[r2SCAN] tetragonal Ca3HfPt4 in P4/mmm, #123: mean atomic volume = 20.4 Å³/atom
[r2SCAN] Rh4CuAl3 in Pmmm, at 3 GPa: mean atomic volume = 12.9 Å³/atom
[r2SCAN] LaYInGa in P4mm: mean atomic volume = 26.6 Å³/atom
[AM05] tetragonal AgPdZr in I4mm, #107: mean atomic volume = 17.5 Å³/atom
[r2SCAN] rhombohedral Cd4S5Zn in R3m, #160: mean atomic volume = 24.2 Å³/atom
[r2SCAN+rVV10] HgZn4Se5 in R3m: mean atomic volume = 23.6 Å³/atom
[r2SCAN+U] monoclinic CaO7V5 in P2_1/m, #11: mean atomic volume = 10.4 Å³/atom
[r2SCAN] orthorhombic BiO3Sc in Pnma, #62: mean atomic volume = 13.1 Å³/atom [experimental value: BiO3Sc (C2): volume 13.73 Å³/atom (diffraction)]
[r2SCAN] monoclinic BaBiO3 in C2/m, #12: mean atomic volume = 16.6 Å³/atom [experimental value: volume 16.35 Å³/atom (diffraction)]
[r2SCAN] monoclinic B2O7Rb2U in C2/c, #15: mean atomic volume = 16.0 Å³/atom
[r2SCAN+rVV10] trigonal Ba2Cl2Se in P-3m1, #164: mean atomic volume = 33.7 Å³/atom
[PBEsol] orthorhombic As2CdSn in Ama2, #40, biaxial ε_∥ = -1.5%, (001) plane: mean atomic volume = 27.8 Å³/atom
[r2SCAN] monoclinic Co3FeNi2 in P2/m, #10: mean atomic volume = 10.9 Å³/atom
[r2SCAN+rVV10] Sn2Cd2SeTe3 in Pm: mean atomic volume = 33.1 Å³/atom
[r2SCAN] triclinic MgSSeTe2Tl2 in P1, #1: mean atomic volume = 32.7 Å³/atom
[B1WC] trigonal CCa2F2N2 in P-3m1, #164: mean atomic volume = 13.9 Å³/atom
[r2SCAN+U] Sr2Ca2Mn3TiO12 in Pm: mean atomic volume = 10.9 Å³/atom
[HSE06] trigonal BaF6V2 in P-31m, #162 (remark: not the ground state): mean atomic volume = 16.4 Å³/atom
[r2SCAN+rVV10] trigonal CuSiTe in P-3m1, #164: mean atomic volume = 23.0 Å³/atom
[r2SCAN] YPaC3 in P4/mmm: mean atomic volume = 15.2 Å³/atom
[SevenNet-0 (machine-learned potential)] hexagonal CrRu3 in P6_3/mmc, #194: mean atomic volume = 13.5 Å³/atom
[r2SCAN] monoclinic AgIrS2 in P2/c, #13: mean atomic volume = 19.0 Å³/atom
[r2SCAN] V3CrIr4 in Cmmm: mean atomic volume = 13.7 Å³/atom
[r2SCAN] monoclinic Mo2V2W3 in C2/m, #12: mean atomic volume = 15.0 Å³/atom